Simulation summary

When monoclinic intermetallic Ni4CuAl2 (P21/m, No. 11) is calculated with r2SCAN meta-GGA, the energy above hull is 72 meV/atom, the cohesive energy is 4.61 eV/atom, the states at Fermi level is 0.54 per eV per atom, the unenhanced Sommerfeld coefficient is 8.96 mJ/(mol K²) and the density is 7.40 g/cm³.
We ran r2SCAN meta-GGA on tetragonal intermetallic TiRh4Zn2Al (P4/mmm, No. 123) and found that its energy above hull is 0.0 meV/atom, its cohesive energy is 4.99 eV/atom, its states at Fermi level is 0.21 per eV per atom, its unenhanced Sommerfeld coefficient is 4.00 mJ/(mol K²) and its density is 9.49 g/cm³.
When monoclinic intermetallic Ti4Co2AuIn4 (P2/m, No. 10) is calculated with PBEsol+DMFT, the electronic heat capacity coefficient γ is 22.46 mJ/(mol K²).
When the tetragonal intermetallic Hf3FeRh2 (110) surface (P4/mmm, No. 123) (d_slab = 8.8 Å) is calculated with PBEsol+DMFT, the electronic heat capacity coefficient γ is 12.078 mJ/(mol K²).
We ran r2SCAN meta-GGA on CaAu4Zn2 (I4/mmm) and found that its energy above hull is 0.0 meV/atom, its cohesive energy is 3.17 eV/atom, its states at Fermi level is 0.29 per eV per atom, its unenhanced Sommerfeld coefficient is 4.83 mJ/(mol K²), its density is 12.46 g/cm³ and its formation energy with spin-orbit coupling is -0.503 eV/atom.
We ran r2SCAN meta-GGA on monoclinic intermetallic SrMg9Ag3 (C2/m, No. 12) and found that its energy above hull is 19 meV/atom, its cohesive energy is 2.12 eV/atom, its states at Fermi level is 0.46 per eV per atom, its unenhanced Sommerfeld coefficient is 14.2 mJ/(mol K²) and its density is 3.61 g/cm³.
We ran r2SCAN meta-GGA on tetragonal barium silver mercury oxide (BaAg2Hg2O4) (P4/nbm, No. 125) and found that its isochoric heat capacity (50 K) is 88.2 J/(mol K), its isochoric heat capacity (100 K) is 131.4 J/(mol K), its isochoric heat capacity (200 K) is 174.6 J/(mol K), its isochoric heat capacity (298 K) is 196.2 J/(mol K), its isochoric heat capacity (600 K) is 216.0 J/(mol K) and its isochoric heat capacity (1000 K) is 221.4 J/(mol K).
We ran r2SCAN, quasi-harmonic to first order, at constant pressure, with the electrons' part, if any on monoclinic cobalt manganese nitride (CoMn3N4) (C2/m, No. 12) and found that its heat capacity at constant pressure at 300 K by r2SCAN is 168.0 J/(mol K).
We ran r2SCAN meta-GGA on orthorhombic plutonium rhenium boride (PuReB4) (Pbam, No. 55) and found that its energy above hull is 0.0 meV/atom, its cohesive energy is 6.49 eV/atom, its states at Fermi level is 0.26 per eV per atom, its unenhanced Sommerfeld coefficient is 3.66 mJ/(mol K²), its density is 12.57 g/cm³ and its formation energy with spin-orbit coupling is -0.576 eV/atom.
We ran r2SCAN meta-GGA on monoclinic intermetallic Co3Ni2Rh2 (C2/m, No. 12) and found that its energy above hull is 29 meV/atom, its cohesive energy is 4.90 eV/atom, its states at Fermi level is 0.83 per eV per atom, its unenhanced Sommerfeld coefficient is 13.72 mJ/(mol K²) and its density is 10.05 g/cm³.
When Sc2ZrS5 (C2/m) is calculated with first-order quasi-harmonic phonons in HSE06 (with r2SCAN's k-mesh correction), the mean linear thermal expansion at 300 K by HSE06 is 9.8 10⁻⁶/K, the mean linear thermal expansion from 300 to 1000 K by HSE06 is 10.5 10⁻⁶/K, the mean Grüneisen parameter at 300 K by HSE06 is 0.77, the thermal pressure coefficient at 300 K by HSE06 is 1.26 MPa/K, the Reuss bulk modulus at 300 K by HSE06 is 42.3 GPa and the heat capacity at constant pressure at 300 K by HSE06 is 180.8 J/(mol K).
We ran r2SCAN meta-GGA on Ca3AlN (Pm-3m) and found that its energy above hull is 78 meV/atom, its cohesive energy is 3.52 eV/atom, its states at Fermi level is 0.60 per eV per atom, its unenhanced Sommerfeld coefficient is 7.05 mJ/(mol K²) and its density is 2.28 g/cm³.
We ran PBEsol+DMFT on hexagonal Nb3Ir3Ge2Si (P-62m, No. 189) and found that its electronic heat capacity coefficient γ is 35.721 mJ/(mol K²).
We ran PBEsol+DMFT on C15 NbCo2 and found that its electronic heat capacity coefficient γ is 13.821 mJ/(mol K²). When it is measured, the Sommerfeld coefficient is 18.9 mJ/(mol K²) (MgCu2 type).
We ran r2SCAN+rVV10 on tetragonal barium tin arsenide (BaSnAs) (P4/nmm, No. 129) and found that its energy above hull is 47 meV/atom, its cohesive energy is 3.82 eV/atom, its states at Fermi level is 0.37 per eV per atom, its unenhanced Sommerfeld coefficient is 2.58 mJ/(mol K²), its density is 5.43 g/cm³ and its formation energy with spin-orbit coupling is -0.901 eV/atom.
We ran r2SCAN meta-GGA on D022 VNi3 (I4/mmm, No. 139) and found that its isochoric heat capacity (50 K) is 12.0 J/(mol K), its isochoric heat capacity (100 K) is 49.2 J/(mol K), its isochoric heat capacity (200 K) is 82.0 J/(mol K), its isochoric heat capacity (298 K) is 91.2 J/(mol K), its isochoric heat capacity (600 K) is 97.6 J/(mol K) and its isochoric heat capacity (1000 K) is 98.8 J/(mol K).
We ran r2SCAN+rVV10 on tetragonal intermetallic LiLaBi2 (P4/nmm, No. 129) and found that its energy above hull is 0.0 meV/atom, its cohesive energy is 3.64 eV/atom, its states at Fermi level is 0.32 per eV per atom, its unenhanced Sommerfeld coefficient is 3.04 mJ/(mol K²), its density is 8.29 g/cm³ and its formation energy with spin-orbit coupling is -0.899 eV/atom.
We ran r2SCAN meta-GGA on Ag3BO3 (R32) and found that its energy above hull is 58 meV/atom, its cohesive energy is 4.30 eV/atom, its states at Fermi level is 0.14 per eV per atom, its unenhanced Sommerfeld coefficient is 2.24 mJ/(mol K²) and its density is 6.79 g/cm³.
When YCoZnGe2 (Pmma) is calculated with r2SCAN meta-GGA, the energy above hull is 121 meV/atom, the cohesive energy is 4.02 eV/atom, the states at Fermi level is 0.31 per eV per atom, the unenhanced Sommerfeld coefficient is 3.65 mJ/(mol K²) and the density is 7.00 g/cm³.
We ran r2SCAN meta-GGA on monoclinic CuWO3F2 (P21/m, No. 11) and found that its isochoric heat capacity (50 K) is 25.9 J/(mol K), its isochoric heat capacity (100 K) is 62.3 J/(mol K), its isochoric heat capacity (200 K) is 111.3 J/(mol K), its isochoric heat capacity (298 K) is 135.1 J/(mol K), its isochoric heat capacity (600 K) is 161.0 J/(mol K) and its isochoric heat capacity (1000 K) is 169.4 J/(mol K).
We ran r2SCAN meta-GGA on Na2O (Fm-3m) and found that its isochoric heat capacity (50 K) is 8.7 J/(mol K), its isochoric heat capacity (100 K) is 31.8 J/(mol K), its isochoric heat capacity (200 K) is 57.6 J/(mol K), its isochoric heat capacity (298 K) is 66.0 J/(mol K), its isochoric heat capacity (600 K) is 72.6 J/(mol K) and its isochoric heat capacity (1000 K) is 74.1 J/(mol K). In the lab, it shows a heat capacity of 69.12 J/(mol K) (298 K).
We ran r2SCAN meta-GGA on hexagonal intermetallic Y3Mg3AuAl2 (P-62m, No. 189) and found that its energy above hull is 0.0 meV/atom, its cohesive energy is 3.63 eV/atom, its states at Fermi level is 0.41 per eV per atom, its unenhanced Sommerfeld coefficient is 8.73 mJ/(mol K²), its density is 4.68 g/cm³ and its formation energy with spin-orbit coupling is -0.520 eV/atom.
We ran r2SCAN+rVV10 on Te45Sb28Ge21Si6 glass (remark: a learned potential made the glass) and found that its vibrational entropy at 300 K is 5.51 k_B per atom and its zero-point energy is 21.7 meV/atom.
We ran r2SCAN meta-GGA on Cu5Si (Cmmm) and found that its vibrational entropy (50 K) is 13.2 J/(mol K), its vibrational entropy (100 K) is 55.2 J/(mol K), its vibrational entropy (200 K) is 132.6 J/(mol K), its vibrational entropy (298 K) is 186.6 J/(mol K), its vibrational entropy (600 K) is 287.4 J/(mol K) and its vibrational entropy (1000 K) is 363.0 J/(mol K).
We ran r2SCAN meta-GGA on M-type LuTaO4 (C2/c) and found that its lowest optical phonon at the zone centre (negative if imaginary) is 101.7 cm⁻¹, its mean linear thermal expansion coefficient at 300 K is 6.782 10⁻⁶/K, its mean Grüneisen parameter at 300 K is 1.334, its heat capacity at constant pressure at 300 K is 114.30 J/(mol K) and its entropy at 298.15 K is 120.06 J/(mol K).
When Ta2Ni21B6 (Fm-3m) is calculated with r2SCAN meta-GGA, the isochoric heat capacity (50 K) is 96 J/(mol K), the isochoric heat capacity (100 K) is 302 J/(mol K), the isochoric heat capacity (200 K) is 525 J/(mol K), the isochoric heat capacity (298 K) is 615 J/(mol K), the isochoric heat capacity (600 K) is 693 J/(mol K) and the isochoric heat capacity (1000 K) is 710 J/(mol K).
When Pd25Ge9 (P-3) is calculated with r2SCAN meta-GGA, the isochoric heat capacity (50 K) is 316 J/(mol K), the isochoric heat capacity (100 K) is 609 J/(mol K), the isochoric heat capacity (200 K) is 775 J/(mol K), the isochoric heat capacity (298 K) is 813 J/(mol K), the isochoric heat capacity (600 K) is 840 J/(mol K) and the isochoric heat capacity (1000 K) is 843 J/(mol K).
We ran r2SCAN+rVV10 on chalcopyrite ZnSnSb2 and found that its volume at 300 K is 31.27 Å³/atom, its density at 300 K is 5.68 g/cm³, its static bulk modulus is 50 GPa, its bulk modulus at 0 K is 49 GPa, its bulk modulus at 300 K is 48 GPa and its heat capacity at constant pressure at 300 K is 96.4 J/(mol K). As measured, it has a density of 5.752 g/cm³ (chalcopyrite, X-ray) and a bulk modulus of 52.6 GPa (polycrystal, from pulse-echo speeds of sound extrapolated to zero porosity).
When tetragonal cesium palladium chloride (Cs2PdCl4) (P4/mmm, No. 123) is calculated with r2SCAN+rVV10, the vibrational entropy (50 K) is 63.0 J/(mol K), the vibrational entropy (100 K) is 135.8 J/(mol K), the vibrational entropy (200 K) is 235.2 J/(mol K), the vibrational entropy (298 K) is 299.6 J/(mol K), the vibrational entropy (600 K) is 418.6 J/(mol K) and the vibrational entropy (1000 K) is 507.5 J/(mol K).
We ran PBEsol+DMFT on tetragonal Ni5GeAs (P4/mmm, No. 123) and found that its electronic heat capacity coefficient γ is 13.811 mJ/(mol K²).
When cubic barium strontium gold phosphide (BaSrAuP) (F-43m, No. 216) is calculated with r2SCAN+rVV10, the vibrational entropy (50 K) is 38.4 J/(mol K), the vibrational entropy (100 K) is 86.8 J/(mol K), the vibrational entropy (200 K) is 148.8 J/(mol K), the vibrational entropy (298 K) is 187.2 J/(mol K), the vibrational entropy (600 K) is 256.0 J/(mol K) and the vibrational entropy (1000 K) is 306.8 J/(mol K).
When Pd2AuTe4 (C2/m) is calculated with r2SCAN+rVV10, the energy above hull is 102 meV/atom, the cohesive energy is 3.44 eV/atom, the states at Fermi level is 0.52 per eV per atom, the unenhanced Sommerfeld coefficient is 8.61 mJ/(mol K²), the density is 8.96 g/cm³ and the formation energy with spin-orbit coupling is -0.191 eV/atom.